Calculated properties

With DFT (r2SCAN), we obtain for orthorhombic Mg5Au6Sn [Cmmm] an E_above_hull of 36 meV atom⁻¹, a cohesive energy per atom of 3.20 eV atom⁻¹, a density of states at the Fermi level of 0.27 per eV per atom, a band-structure Sommerfeld coefficient γ_band of 7.6 mJ/(mol K²), a calculated density of 10.88 g cm⁻³ and a formation energy per atom including spin-orbit coupling of -0.511 eV atom⁻¹.
Calculations on Li2MgH4 [Pbam] with r²SCAN+rVV10, harmonic yield a ratio of upper to lower edge energy of the lowest-energy phonon gap with the r2SCAN meta-GGA (taken as 1 if gapless) of 1.03, a zero-point energy (r2SCAN) of 124.0 meV atom⁻¹ and a harmonic vibrational entropy at 298 K from r2SCAN of 74.9 J/(mol K).
Calculations on Hf4VRuN4 [Cm] with PBEsol+DMFT yield a Sommerfeld parameter γ of 15.21 mJ/(mol K²).
Calculations on orthorhombic MoCo5 [Cmmm] (ε_biax = +3% in the (100) plane) with PBEsol+DMFT yield a Sommerfeld parameter γ of 60.90 mJ/(mol K²).
Calculations on tetragonal MgNiAl5 [I4/mmm] with PET-MAD, harmonic, on a structure that the potential relaxed and DFT didn't yield an upper edge divided by lower edge of the lowest-frequency gap in the phonon spectrum computed with a machine-learning force field (1 without a gap) of 1, a zero-point energy from a machine-learned potential of 41.6 meV atom⁻¹ and a MLIP vibrational entropy S_vib at 298 K of 182.0 J/(mol K).
Calculations on tetragonal Zr4MnRh3 [P4/mmm] with DFT (r2SCAN) yield an E_above_hull of 64 meV atom⁻¹, a cohesive energy per atom of 5.91 eV atom⁻¹, a density of states at the Fermi level of 0.72 per eV per atom, a band-structure Sommerfeld coefficient γ_band of 13.52 mJ/(mol K²) and a calculated density of 8.45 g cm⁻³.
With PBEsol+DMFT, we obtain for cubic VFe3 [Pm-3m] a Sommerfeld parameter γ of 49.36 mJ/(mol K²).
Calculations on hexagonal ScZnIn [P6_3mc] with DFT (r2SCAN) yield an E_above_hull of 0.0 meV atom⁻¹, a cohesive energy per atom of 3.11 eV atom⁻¹, a density of states at the Fermi level of 0.18 per eV per atom, a band-structure Sommerfeld coefficient γ_band of 1.29 mJ/(mol K²) and a calculated density of 6.21 g cm⁻³.
Calculations on monoclinic Sr3NiAu [C2/m] with DFT (r2SCAN) yield an E_above_hull of 69 meV atom⁻¹, a cohesive energy per atom of 3.00 eV atom⁻¹, a density of states at the Fermi level of 0.78 per eV per atom, a band-structure Sommerfeld coefficient γ_band of 9.15 mJ/(mol K²), a calculated density of 4.95 g cm⁻³ and a formation energy per atom including spin-orbit coupling of -0.308 eV atom⁻¹.
With DFT (r2SCAN), we obtain for tetragonal Nb3Mn3C [I4_1md] a cohesive energy per atom of 5.50 eV atom⁻¹, a density of states at the Fermi level of 0.46 per eV per atom, a band-structure Sommerfeld coefficient γ_band of 7.56 mJ/(mol K²) and a calculated density of 7.54 g cm⁻³.
Calculations on tetragonal Sc4Co3Ru [P4/mmm] with DFT (r2SCAN) yield an E_above_hull of 5 meV atom⁻¹, a cohesive energy per atom of 4.94 eV atom⁻¹, a density of states at the Fermi level of 0.37 per eV per atom, a band-structure Sommerfeld coefficient γ_band of 6.88 mJ/(mol K²) and a calculated density of 6.03 g cm⁻³.
With DFT (r2SCAN), we obtain for tetragonal Ba2NiN2 [I4/mmm] a constant-volume heat capacity at 50 K of 40.5 J/(mol K), a constant-volume heat capacity at 100 K of 74.5 J/(mol K), a constant-volume heat capacity at 200 K of 99.0 J/(mol K), a constant-volume heat capacity at 298 K of 109.0 J/(mol K), a constant-volume heat capacity at 600 K of 119.5 J/(mol K) and a constant-volume heat capacity at 1000 K of 123.0 J/(mol K).
With r²SCAN+rVV10, we obtain for SiO2-PbO glass (33.3 mol% PbO, balance SiO2) (remark: a learned potential made the glass) a vibrational contribution to the entropy at room temperature of 2.41 k_B per atom and an E_ZPE of 87.6 meV atom⁻¹.
With DFT (r2SCAN), we obtain for cubic Rh3Sb [Pm-3m] an E_above_hull of 9 meV atom⁻¹, a cohesive energy per atom of 4.99 eV atom⁻¹, a density of states at the Fermi level of 0.38 per eV per atom, a band-structure Sommerfeld coefficient γ_band of 3.60 mJ/(mol K²), a calculated density of 11.81 g cm⁻³ and a formation energy per atom including spin-orbit coupling of -0.264 eV atom⁻¹.
Calculations on tetragonal LaRu2Ge2 [I4/mmm] with PBEsol+DMFT yield a Sommerfeld parameter γ of 5.425 mJ/(mol K²).
Calculations on face-centered cubic Sr with DFT (r2SCAN) yield a mean linear expansion coefficient α at room temperature of 21.01 ppm/K, an overall Grueneisen parameter (T = 300 K) of 1.020, a heat capacity Cp at room temperature of 25.17 J/(mol K) and an entropy at 298.15 K of 53.69 J/(mol K). Experiment gives it a linear thermal expansion coefficient of 22.5 10⁻⁶/K (298 K, CRC Handbook value), a Grüneisen parameter of 1, a heat capacity of 26.4 J/(mol K) (α, 300 K) and a standard entropy of 52 J/(mol K) (298 K).
Calculations on hexagonal BaPtAl9 [P6_3/mmc] with DFT (r2SCAN) yield an E_above_hull of 7 meV atom⁻¹, a cohesive energy per atom of 4.03 eV atom⁻¹, a density of states at the Fermi level of 0.25 per eV per atom, a band-structure Sommerfeld coefficient γ_band of 6.6 mJ/(mol K²), a calculated density of 4.53 g cm⁻³ and a formation energy per atom including spin-orbit coupling of -0.385 eV atom⁻¹.
With a learned potential, harmonic, on a structure that the potential relaxed and DFT didn't, we obtain for hexagonal Ba3Ir2O9 [P6_3/mmc] an upper edge divided by lower edge of the lowest-frequency gap in the phonon spectrum computed with a machine-learning force field (1 without a gap) of 1.03, a zero-point energy from a machine-learned potential of 58.3 meV atom⁻¹ and a MLIP vibrational entropy S_vib at 298 K of 340 J/(mol K).
With DFT (r2SCAN), we obtain for orthorhombic Y2CuSn6 [Cmmm] an E_above_hull of 21 meV atom⁻¹, a cohesive energy per atom of 3.94 eV atom⁻¹, a density of states at the Fermi level of 0.29 per eV per atom, a band-structure Sommerfeld coefficient γ_band of 6.03 mJ/(mol K²), a calculated density of 7.12 g cm⁻³ and a formation energy per atom including spin-orbit coupling of -0.419 eV atom⁻¹.
Calculations on Hf [P63/mmc] with PBEsol with spin–orbit coupling yield a ΔSC of 0.92 meV, a spread in the pairing gap Δ of 31 %, a superconducting London penetration depth of 58 nm, a SC coherence length (ξ) of 44 nm, a phonon-enhanced Sommerfeld coefficient of 5.8 mJ/(K² mol of formula units) and a total DOS at the Fermi level (both spins) of 1.30 per eV per atom. As measured, Hf (hex, P63/mmc) has a Sommerfeld coefficient of 2.16 mJ/(mol K²).
Calculations on monoclinic RhZrTe2 [P2_1/c] with r²SCAN+rVV10 yield an E_above_hull of 70 meV atom⁻¹, a cohesive energy per atom of 5.00 eV atom⁻¹, a density of states at the Fermi level of 0.69 per eV per atom, a band-structure Sommerfeld coefficient γ_band of 6.48 mJ/(mol K²), a calculated density of 7.32 g cm⁻³ and a formation energy per atom including spin-orbit coupling of -0.794 eV atom⁻¹.
Calculations on cubic Ti6IrGa [Pm-3] with DFT (r2SCAN) yield an E_above_hull of 9 meV atom⁻¹, a cohesive energy per atom of 5.23 eV atom⁻¹, a density of states at the Fermi level of 0.65 per eV per atom, a band-structure Sommerfeld coefficient γ_band of 12.16 mJ/(mol K²), a calculated density of 7.14 g cm⁻³ and a formation energy per atom including spin-orbit coupling of -0.475 eV atom⁻¹.
Calculations on NbS2 [R-3m] (-0.5% biaxial strain in the (0001) plane) with PBEsol+DMFT yield a Sommerfeld parameter γ of 4.938 mJ/(mol K²). As measured, unstrained NbS2 (phase not stated) has a Sommerfeld coefficient of 10.71 mJ/(mol K²).
With DFT (r2SCAN), we obtain for orthorhombic Y6Au2Al [Immm] an E_above_hull of 61 meV atom⁻¹, a cohesive energy per atom of 4.43 eV atom⁻¹, a density of states at the Fermi level of 0.95 per eV per atom, a band-structure Sommerfeld coefficient γ_band of 20.16 mJ/(mol K²), a calculated density of 6.43 g cm⁻³ and a formation energy per atom including spin-orbit coupling of -0.551 eV atom⁻¹.